First-principles data

[DFT (r2SCAN)] Mn3Co8Si5 [Pm-3m]: atomic volume = 10.8 Å³/atom
[DFT (r2SCAN)] VCrRu [Amm2], 99Ru Mössbauer spectrum: ⟨δ⟩ relative to Ru metal = 0.09 mm/s
[r2SCAN+U] RbLaCu2F8 [I422]: formation energy = -2.93 eV per atom
[DFT (r2SCAN)] Cu2HgSiS4 [Pmn21]: max. phonon frequency = 531 cm^-1, highest zone-centre LO frequency = 531 cm^-1, DOS-weighted average phonon frequency ω_av = 219 cm^-1, Debye temperature θ_D from the average phonon frequency = 420 K, width of the largest phonon bandgap = 97 cm^-1, energy of zero-point lattice vibrations = 40.7 meV/atom
[DFT (r2SCAN)] MnAsSe [P21/c]: formation energy = -0.45 eV per atom
[r2SCAN+U] mullite-type Bi2Fe4O9: atomic volume = 13.7 Å³/atom; vs observed: volume = 13.34 Å³/atom (diffraction)
[DFT (r2SCAN)] Ti2BN [Cm]: magnetic moment per atom = 0.00 Bohr magnetons per atom
[r2SCAN+rVV10] hexagonal C (0001) deposited on orthorhombic RuGa2 (010): shortest nearest-neighbor distance across the interface = 3.24 angstrom, interfacial dipole = -0.908 eV
[DFT (r2SCAN)] Sr2Zn2Ga [C2/m]: worst-axis resistivity scaling figure of merit ρ_0 × λ = 47.2 ×10⁻¹⁶ Ω m², spin polarization P of the electric current = 7 %
[r2SCAN+rVV10] a-In19.5Ge7.4Sn5W3.5O64.6 (remark: a learned potential made the glass): average Ge Born effective charge Z* = 3.54 e, average In Born effective charge Z* = 3.37 e, average O Born effective charge Z* = -2.05 e, average Sn Born effective charge Z* = 3.99 e, average W Born effective charge Z* = 5.69 e
[r2SCAN+D3(BJ)] TePI [P3m1] (remark: doubtful): electron band mass = 0.23 mₑ
[DFT (r2SCAN)] Y6PtP2S3 [C2/m]: volume-normalized absorption cross section of a small nanosphere in water (400–700 nm) = 19 μm²/μm³, volume-normalized absorption cross section of a small nanosphere in water (700–1350 nm) = 14 μm²/μm³
[r2SCAN + SOC] K4ZnAs2 [R-3m], hole carriers (remark: The undoped crystal's own electrons and holes change the coefficient by 10 μV/K or more up to 10¹⁸ per cm³ at 900 K, and the second set's often at heavier doping and lower temperature too. Those values hang on the gap, and on giving electrons and holes the same relaxation time. r2SCAN usually makes a gap too narrow. HSE06 gives these bands a gap of 1.41 eV): Seebeck coefficient at room temperature and a carrier concentration of 1e+18 cm⁻³ = 768 uV/K, Seebeck coefficient at room temperature and a carrier concentration of 1e+19 cm⁻³ = 569 uV/K, Seebeck coefficient at room temperature and a carrier concentration of 1e+20 cm⁻³ = 371 uV/K, Seebeck coefficient at room temperature and a carrier concentration of 1e+21 cm⁻³ = 172 uV/K
[DFT (r2SCAN)] Mg8In2Bi [C2/m]: Bi 6p orbital occupancy per atom = 4.5, band center ε_6p − E_F of occupied Bi states = -3.32 eV
[SevenNet-0 (machine-learned potential)] InGaAlN3 [Cm]: frequency of the lowest Γ-point optical mode (negative values denote imaginary frequencies) = 134.6 cm^-1
[r2SCAN+U+rVV10] ZnMn3O10 [P-1]: ratio of bulk modulus to shear modulus = 1.62, longitudinal speed of sound = 4.70 km/s, v_t = 2.73 km/s, mean sound velocity v_m = 3.03 km/s, Debye temperature (Θ_D) = 388 K, κ_min = 1.0 W m⁻¹ K⁻¹
[r2SCAN + SOC] cubic double perovskite strontium aluminum niobate, electrons as charge carriers: Seebeck coefficient at room temperature and a carrier concentration of 1e+18 cm⁻³ = -626 uV/K, Seebeck coefficient at room temperature and a carrier concentration of 1e+19 cm⁻³ = -429 uV/K, Seebeck coefficient at room temperature and a carrier concentration of 1e+20 cm⁻³ = -242 uV/K, Seebeck coefficient at room temperature and a carrier concentration of 1e+21 cm⁻³ = -105 uV/K
[r2SCAN+rVV10] MnSn4Te5 [I4], for T = 300 K: single-grain lattice thermal conductivity κ_l (a axis, 100 nm grain) = 0.95 W m⁻¹ K⁻¹, lattice thermal conductivity along the b axis within a single 100 nm grain = 0.95 W m⁻¹ K⁻¹, κ_L along c in a single 100 nm grain = 1.2 W m⁻¹ K⁻¹
[DFT (r2SCAN)] LuGaO3 [P63cm]: distance to the convex hull = 12 meV/atom, cohesive energy (E_coh) = 6.13 eV per atom, theoretical density = 8.23 g cm⁻³; vs observed: LuGaO3 (phase not stated): density = 8.8 g/cm³
[hybrid DFT (HSE06)] magnesium tungstate (MgWO4) [C2/c]: calculated lowest direct bandgap = 5.32 eV, calculated SOC-corrected band gap = 5.31 eV, calculated minimum vertical band gap in the presence of SOC = 5.31 eV; vs observed: MgWO4 (wolframite, P2/c): band gap = 4.06 eV (direct, optical absorption); MgWO4 (wolframite, monoclinic, P2/c): band gap = 4.06 eV
[DFT (r2SCAN)] HoZn3 [Pnma]: median phonon energy weighted by contribution to the resistivity at 77 K = 10 meV
[r2SCAN+U] goethite (FeO(OH)) [Pnma], at 300 K: phonon thermal conductivity along the a axis = 10 W m⁻¹ K⁻¹, lattice thermal conductivity along the b axis = 20 W m⁻¹ K⁻¹, lattice part of the thermal conductivity along c = 11 W m⁻¹ K⁻¹; vs observed: thermal conductivity = 2.91 W/(m K) (goethite, polycrystal, 298 K)
[vdW-DF2] Sc4TaP4N [Immm]: formation energy = -1.25 eV per atom
[DFT (r2SCAN)] YScCuIn [F-43m]: In 5s orbital occupancy per atom = 1.2, band center ε_5s − E_F of occupied In states = -6.05 eV, In 5p orbital occupancy per atom = 2.8, band center ε_5p − E_F of occupied In states = -2.04 eV
[DFT (PBEsol)] Zr6Sn2O [Fm-3m] (remark: without LO-TO splitting): top zone-centre optical mode = 422 cm^-1
[r2SCAN+U] CuCr2O5 [C2/c]: average partial charge on copper by Bader partitioning = 1.20 e, average partial charge on chromium by Bader partitioning = 2.07 e, average partial charge on oxygen by Bader partitioning = -1.07 e
[r2SCAN+rVV10] EuRuB [P4/nmm]: Eu local moment = 6.91 μB
[vdW-DF2] Mo4Se5Te3 [P3m1] (remark: doubtful: it includes the strain energy of another functional's geometry): formation energy = -0.20 eV per atom
[DFT (r2SCAN)] TaMn2Ga5 [I4/mmm]: bulk elastic modulus = 114 GPa
[r2SCAN+rVV10] Cs3Rb4NaI8 [R-3m]: average partial charge on cesium by Bader partitioning = 0.80 e, average partial charge on rubidium by Bader partitioning = 0.83 e, average partial charge on sodium by Bader partitioning = 0.90 e, average partial charge on iodine by Bader partitioning = -0.83 e
[r2SCAN+rVV10] fcc Co (110) deposited on spinel Mg2GeO4 (110): shortest nearest-neighbor distance across the interface = 1.89 angstrom, interfacial dipole = -0.61 eV
[r2SCAN+U] LuNpO4 [P4/mmm]: atomic volume = 12.2 Å³/atom